DFT results

According to r2SCAN, CeCoIn5 (P4/mmm) has a d ln μ/d ln V of the magnetic moment μ of 2.86 and a bulk modulus −V(∂P/∂V) of 65.3 GPa. Measurements on it find a bulk modulus of 72.8 GPa.

According to r2SCAN, MoNbTaV (Imm2) has a d ln μ/d ln V of the magnetic moment μ of 18.9 and a bulk modulus −V(∂P/∂V) of 190 GPa.

At the r2SCAN level, B4FeV (P6/mmm) shows a d ln μ/d ln V of the magnetic moment μ of 3.09 and a bulk modulus −V(∂P/∂V) of 207 GPa.

At the r2SCAN+U level, F5OTi2 (Imm2) shows a d ln μ/d ln V of the magnetic moment μ of 0.02 and a bulk modulus −V(∂P/∂V) of 24.7 GPa.